Simulation summary

Nb2Mn3Al [Cmmm] by PBEsol+DMFT => Sommerfeld coefficient γ 56.556 mJ/(mol K²)
Ni2B [P6_3/mmc], using the Pt2B cell parameters by PBEsol+DMFT => Sommerfeld coefficient γ 5.778 mJ/(mol K²)
RuO2 [Pa-3] by PBEsol+DMFT => Sommerfeld coefficient γ 9.144 mJ/(mol K²) [experiment: RuO2 (P42/mnm): Sommerfeld coefficient 5.13 mJ/(mol K²) (from 1.1 to 10 K, from the heat capacity, on a single crystal)]
LaCuO3 [R-3c], +1.2% uniaxial strain along [0001] by PBEsol+DMFT => Sommerfeld coefficient γ 3.660 mJ/(mol K²)
MgNb2C [R-3m] by PBEsol+DMFT => Sommerfeld coefficient γ 6.760 mJ/(mol K²)
Ta4Cr [I4/m] by PBEsol+DMFT => Sommerfeld coefficient γ 14.730 mJ/(mol K²)
Co3PtNi2 [I4_1/amd] by PBEsol+DMFT => Sommerfeld coefficient γ 129.18 mJ/(mol K²)
antiperovskite Co3MgC [Pm-3m] by PBEsol+DMFT => Sommerfeld coefficient γ 21.780 mJ/(mol K²)
CoRhNi10 [I4/mmm], strained +2.25% in shear between [001] and [110] by PBEsol+DMFT => Sommerfeld coefficient γ 205.0 mJ/(mol K²)
MnFe6Al5, thin (010)-oriented layer, slab thickness ca. 12 Å, Miller indices {110} in the underlying cubic lattice, Mg substitution at the outermost Al positions by PBEsol+DMFT => Sommerfeld coefficient γ 155.3 mJ/(mol K²)
HfCrP [Pnma] by PBEsol+DMFT => Sommerfeld coefficient γ 19.215 mJ/(mol K²)
NbMoSSe3 [P3m1] by PBEsol+DMFT => Sommerfeld coefficient γ 8.136 mJ/(mol K²)
Pt5PdCu6 [P2/m], (001) surface, 13.0-Å-thick slab by PBEsol+DMFT => Sommerfeld coefficient γ 24.98 mJ/(mol K²)
VCu3 [I4/mmm] by PBEsol+DMFT => Sommerfeld coefficient γ 10.652 mJ/(mol K²)
Lu2PdAg [P4/mmm], +0.5% uniaxial strain along [110] by PBEsol+DMFT => Sommerfeld coefficient γ 6.028 mJ/(mol K²)
La4Ni8AgPtSb6 [I-42m] by PBEsol+DMFT => Sommerfeld coefficient γ 36.22 mJ/(mol K²)
Ba2TiS2Te2 [I4/mmm] by PBEsol+DMFT => Sommerfeld coefficient γ 2.198 mJ/(mol K²)
Co2NiAl [Fm-3m] by PBEsol+DMFT => Sommerfeld coefficient γ 51.20 mJ/(mol K²)
Co5Cu2 [R-3m], (11-20) surface, 3.7-Å-thick slab by PBEsol+DMFT => Sommerfeld coefficient γ 300.65 mJ/(mol K²)
LaTa2Fe3 [P4/mmm], (110) surface, 6.4-Å-thick slab by PBEsol+DMFT => Sommerfeld coefficient γ 65.58 mJ/(mol K²)
Ta3W2Mo [P3m1] by PBEsol+DMFT => Sommerfeld coefficient γ 10.080 mJ/(mol K²)
Rh5Ni [P4/mmm] by PBEsol+DMFT => Sommerfeld coefficient γ 27.552 mJ/(mol K²)
NbWSi2C4 [P3m1] by PBEsol+DMFT => Sommerfeld coefficient γ 6.312 mJ/(mol K²)
Co [Fm-3m] by PBEsol+DMFT => Sommerfeld coefficient γ 13.03 mJ/(mol K²) [experiment: Co (P63/mmc): Sommerfeld coefficient 4.73 mJ/(mol K²) (low-temperature specific heat)]
MoW3Co2Ni8Cu2 [I4/mmm] by PBEsol+DMFT => Sommerfeld coefficient γ 95.62 mJ/(mol K²)
Ti2TaSi6 [C222] by PBEsol+DMFT => Sommerfeld coefficient γ 6.840 mJ/(mol K²)
HfNbRuCu [Pmmm] by PBEsol+DMFT => Sommerfeld coefficient γ 6.732 mJ/(mol K²)
SrCaIrRh3 [R3m] by PBEsol+DMFT => Sommerfeld coefficient γ 18.342 mJ/(mol K²)
Ru3Al2Si [Cmmm] by PBEsol+DMFT => Sommerfeld coefficient γ 9.252 mJ/(mol K²)
Co7Cu [Imm2] by PBEsol+DMFT => Sommerfeld coefficient γ 106.96 mJ/(mol K²)
RhCu2 [P-62m] by PBEsol+DMFT => Sommerfeld coefficient γ 9.126 mJ/(mol K²)
CaTiMnP2 [I-4m2] by PBEsol+DMFT => Sommerfeld coefficient γ 15.615 mJ/(mol K²)